DFT results

At the SevenNet-0 (machine-learned potential) level, Cs$_{2}$Sr$_{2}$AsSb (P4mm, no. 99) (remark: doubtful: it relaxed to a cell whose proportions differ from the given one's by over 8%) shows a mean atomic volume of 45.6 Å³/atom. According to GGA-PBEsol, Al$_{4}$P$_{3}$As (Amm2, no. 38) ((010)-plane biaxial strain: -1.5%) has a mean atomic volume of 20.6 Å³/atom. According to r²SCAN, La$_{3}$Ni$_{2}$B$_{2}$N$_{3}$ (I4/mmm, no. 139) has a mean atomic volume of 14.1 Å³/atom. In experiments on La3Ni2B2N3 (I4/mmm), the volume is 14.38 Å³/atom (diffraction). According to r2SCAN+rVV10, KSr$_{2}$PuBr$_{8}$ (P2/m, no. 10) has a mean atomic volume of 37.0 Å³/atom. At the GGA-PBEsol level, Ga2Al2B2As5P (C2) (remark: doubtful: it relaxed to a cell whose proportions differ from the given one's by over 8%) shows a mean atomic volume of 19.1 Å³/atom. According to EAM (force field), Pt$_{2}$NiCuAl$_{6}$ (P3m1, no. 156) has a mean atomic volume of 15.8 Å³/atom. According to r2SCAN+rVV10, RbInSnCl$_{6}$ (P312, no. 149) has a mean atomic volume of 32.4 Å³/atom. At the r²SCAN level, Sc$_{3}$Pd (Cmcm, no. 63) shows a mean atomic volume of 21.9 Å³/atom. At the r²SCAN level, SnPbSi$_{2}$O$_{8}$ (Cmmm, no. 65) shows a mean atomic volume of 10.3 Å³/atom. According to r²SCAN, SrPdPtIn (R3m) has a mean atomic volume of 23.9 Å³/atom. At the r²SCAN level, BaMnNiP$_{2}$ (I$\bar{4}$m2, no. 119) shows a mean atomic volume of 19.4 Å³/atom. At the r²SCAN level, La$_{12}$Ni$_{23}$Rh$_{36}$Bi (P$\bar{6}$m2, no. 187) shows a mean atomic volume of 16.2 Å³/atom. According to r²SCAN, B3 AlAs has a mean atomic volume of 22.9 Å³/atom. In the lab, AlAs (F-43m) shows a volume of 22.67 Å³/atom (diffraction). According to r²SCAN, Na$_{4}$Y$_{3}$ScS$_{8}$ (R$\bar{3}$m, no. 166) has a mean atomic volume of 22.0 Å³/atom. At the MS1 level, Sc3C2 (P-3m1) shows a mean atomic volume of 17.0 Å³/atom. At the GGA-PBEsol level, Ba$_{3}$SiO (Pm$\bar{3}$m, no. 221) shows a mean atomic volume of 29.6 Å³/atom.